| Element | First ionisation energy (eV) |
|---|---|
| holmium | 6.02 |
| vanadium | 6.75 |
| palladium | 8.34 |
| platinum | 8.96 |
| bromine | 11.81 |
| krypton | 14.00 |